Simulation summary

CsF$_{5}$RbSb (Cmcm, #63) / r²SCAN / V/N 20.4 Å^3/atom
F$_{8}$Rb$_{3}$Ti (Cmcm, #63) / r²SCAN / V/N 18.9 Å^3/atom
BeCdO$_{4}$Zn$_{2}$ (I-42m, #121) / r2SCAN+rVV10 / V/N 11.0 Å^3/atom
alpha-GeSe (Pnma) / r2SCAN+D4 / V/N 23.9 Å^3/atom; vs experimental value: volume = 22.91 Å³/atom (diffraction)